Simulation summary

LaCu2Ga2 [I4/mmm] by DFT (PBEsol) → total magnetic moment per atom 0.0 μB per atom
KGaBr<sub>4</sub> [No. 40] by r2SCAN, static, by perturbation theory → static powder SHG coefficient 2.74 pm/V, directional maximum of static d<sub>SHG</sub> for like polarizations 3.86 pm/V
Na2CoFe2O5 [P21] by r2SCAN meta-GGA → theoretical density 3.80 g/cm³, energy relative to the most stable decomposition products 43 meV atom⁻¹, cohesive energy (E<sub>coh</sub>) 4.67 eV atom⁻¹
Na<sub>2</sub>Au [No. 63] by r2SCAN meta-GGA → minimum plasma energy over polarizations 3.37 eV, solar absorption efficiency of a flat surface 42 %, light transmittance τ<sub>v</sub> of a layer of thickness 200 nm under daylight illumination 0.0 %, intermediate-to-maximum principal plasma frequency ratio 1
Mn4CrO5(OH)5 [Cm] by r2SCAN+rVV10 (remark: the magnetic order is undecided) → maximum local magnetic moment 3.21 μB, saturation magnetic polarisation J<sub>s</sub> 0.19 T, energy gain of the FM state over the most stable alternative spin configuration -42 meV per magnetic atom
LuAlSi [No. 63] by DFT (PBE) → bulk modulus K 93 GPa
K3Pb3BiO6 [R3] by r2SCAN meta-GGA → enthalpy of formation -1.3 eV atom⁻¹
SbSeI [No. 62], gap: HSE06, wavelength: 589, thickness: 500 by an independent-particle absorption spectrum (r2SCAN, shifted to HSE06's gap) → computed absorption onset offset E<sub>onset</sub> − E<sub>g</sub> 0.11 eV, polarization anisotropy of the absorption onset 0.22 eV, absorption coefficient at 589 nm 2.21 per μm, photovoltaic efficiency limit for an absorber thickness of 500 nm 20.8 %
matlockite-type BaFBr by HSE06@PBE → computed VBM–CBM gap 6.0 eV; vs measured: band gap 8.3 eV (excitation spectrum threshold)
MgCNi<sub>3</sub> [No. 221], (001) biaxial strain, ε = -3.6% by revPBE → cell volume per atom 11 Å³ per atom
orthorhombic Cs2AgNbSe4 [Fddd, orthorhombic] by HSE06 hybrid DFT → computed VBM–CBM gap 2.7 eV
Mn<sub>4</sub>Ni<sub>3</sub>CuAs<sub>4</sub> [No. 215], transition: Curie by PBE force theorem → paramagnetic Curie temperature θ<sub>p</sub> (force theorem) 772 K, force-theorem magnon bandwidth 113 meV, force-theorem spin wave stiffness coefficient 331 meV Å²
Zr<sub>3</sub>Sn<sub>8</sub>O<sub>22</sub> [No. 4] by r2SCAN meta-GGA → cell volume per atom 12 Å³ per atom
Ho<sub>5</sub>In<sub>3</sub> [No. 55], non-spin-polarized by r2SCAN meta-GGA → theoretical density 8.74 g/cm³, total DOS at the Fermi energy 0.689 per eV per atom
rock-salt MgS by DFT-LDA → C44 56.80 GPa, Poisson's ratio ν<sub>H</sub> in the Hill approximation 0.217, v<sub>L</sub> (polycrystal) 7.644 km s⁻¹, transverse elastic wave velocity in the polycrystal 4.594 km s⁻¹, Debye temperature Θ<sub>D</sub> from the average sound velocity 589.6 K
Cs<sub>2</sub>WO<sub>4</sub> [No. 160] by HSE06 hybrid DFT → computed VBM–CBM gap 5.6 eV